Calculated properties

formula	symmetry	functional	remark	result	measured
Ti2TaGe6	C222	DFT-r2SCAN	metallic, and in good metals electrons carry most of the heat	electronic heat conductivity λe at room temperature by the Wiedemann–Franz–Lorenz law 39 W/m·K; B/G 1.26; speed of longitudinal sound waves 5.87 km/s; transverse speed of sound 3.65 km/s; Debye sound velocity vD 4.02 km/s; Debye temperature θD 477 K; theoretical minimum κL 1.2 W/m·K	-
trigonal ZrNbSnC	P-3m1	DFT-r2SCAN	metallic, and in good metals electrons carry most of the heat	electronic heat conductivity λe at room temperature by the Wiedemann–Franz–Lorenz law 31 W/m·K; B/G 1.71; speed of longitudinal sound waves 5.79 km/s; transverse speed of sound 3.32 km/s; Debye sound velocity vD 3.69 km/s; Debye temperature θD 428 K; theoretical minimum κL 1.0 W/m·K	-
orthorhombic YNiC2	Amm2	DFT-r2SCAN	metallic, and in good metals electrons carry most of the heat	electronic heat conductivity λe at room temperature by the Wiedemann–Franz–Lorenz law 12 W/m·K; B/G 1.59; speed of longitudinal sound waves 7.20 km/s; transverse speed of sound 4.21 km/s; Debye sound velocity vD 4.67 km/s; Debye temperature θD 605 K; theoretical minimum κL 1.6 W/m·K	YNiC2 (Cm): Debye temperature = 582 K (calorimetric, relaxation calorimetry)
CaNiCu	Imma	DFT-r2SCAN	metallic, and in good metals electrons carry most of the heat	electronic heat conductivity λe at room temperature by the Wiedemann–Franz–Lorenz law 49 W/m·K; B/G 2.38; speed of longitudinal sound waves 4.91 km/s; transverse speed of sound 2.55 km/s; Debye sound velocity vD 2.85 km/s; Debye temperature θD 338 K; theoretical minimum κL 0.88 W/m·K	-
BaAuSn3	I4mm	DFT-r2SCAN	metallic, and in good metals electrons carry most of the heat	electronic heat conductivity λe at room temperature by the Wiedemann–Franz–Lorenz law 37 W/m·K; B/G 2.44; speed of longitudinal sound waves 3.29 km/s; transverse speed of sound 1.69 km/s; Debye sound velocity vD 1.90 km/s; Debye temperature θD 184 K; theoretical minimum κL 0.40 W/m·K	-
tetragonal Mg6GaSn	P4/mmm	DFT-r2SCAN	metallic, and in good metals electrons carry most of the heat	electronic heat conductivity λe at room temperature by the Wiedemann–Franz–Lorenz law 84 W/m·K; B/G 1.71; speed of longitudinal sound waves 5.05 km/s; transverse speed of sound 2.90 km/s; Debye sound velocity vD 3.22 km/s; Debye temperature θD 346 K; theoretical minimum κL 0.79 W/m·K	-
orthorhombic Hf2GeSi	Amm2	DFT-r2SCAN	metallic, and in good metals electrons carry most of the heat	electronic heat conductivity λe at room temperature by the Wiedemann–Franz–Lorenz law 40 W/m·K; B/G 1.73; speed of longitudinal sound waves 4.94 km/s; transverse speed of sound 2.82 km/s; Debye sound velocity vD 3.13 km/s; Debye temperature θD 360 K; theoretical minimum κL 0.87 W/m·K	-
ZnTi3N2	P63/mmc	DFT-r2SCAN	metallic, and in good metals electrons carry most of the heat	electronic heat conductivity λe at room temperature by the Wiedemann–Franz–Lorenz law 14 W/m·K; B/G 1.50; speed of longitudinal sound waves 7.75 km/s; transverse speed of sound 4.60 km/s; Debye sound velocity vD 5.09 km/s; Debye temperature θD 665 K; theoretical minimum κL 1.8 W/m·K	-
tetragonal Sc4Mg3Ru	P4/mmm	DFT-r2SCAN	metallic, and in good metals electrons carry most of the heat	electronic thermal conductivity at room temperature from the Wiedemann–Franz law (PBEsol) 22 W/m·K; B/G 1.69; speed of longitudinal sound waves 5.73 km/s; transverse speed of sound 3.30 km/s; Debye sound velocity vD 3.66 km/s; Debye temperature θD 391 K; theoretical minimum κL 0.88 W/m·K	-
orthorhombic Zr3ZnN	Cmcm	DFT-r2SCAN	metallic, and in good metals electrons carry most of the heat	electronic heat conductivity λe at room temperature by the Wiedemann–Franz–Lorenz law 13 W/m·K; B/G 1.68; speed of longitudinal sound waves 6.08 km/s; transverse speed of sound 3.50 km/s; Debye sound velocity vD 3.89 km/s; Debye temperature θD 449 K; theoretical minimum κL 1.1 W/m·K	-
hexagonal Ru5Ir	P-62m	DFT-r2SCAN	metallic, and in good metals electrons carry most of the heat	electronic heat conductivity λe at room temperature by the Wiedemann–Franz–Lorenz law 85 W/m·K; B/G 1.68; speed of longitudinal sound waves 6.63 km/s; transverse speed of sound 3.82 km/s; Debye sound velocity vD 4.24 km/s; Debye temperature θD 529 K; theoretical minimum κL 1.4 W/m·K	-
Nb2Au	P4/nmm	DFT-r2SCAN	metallic, and in good metals electrons carry most of the heat	electronic heat conductivity λe at room temperature by the Wiedemann–Franz–Lorenz law 25 W/m·K; B/G 4.83; speed of longitudinal sound waves 4.48 km/s; transverse speed of sound 1.80 km/s; Debye sound velocity vD 2.04 km/s; Debye temperature θD 233 K; theoretical minimum κL 0.66 W/m·K	-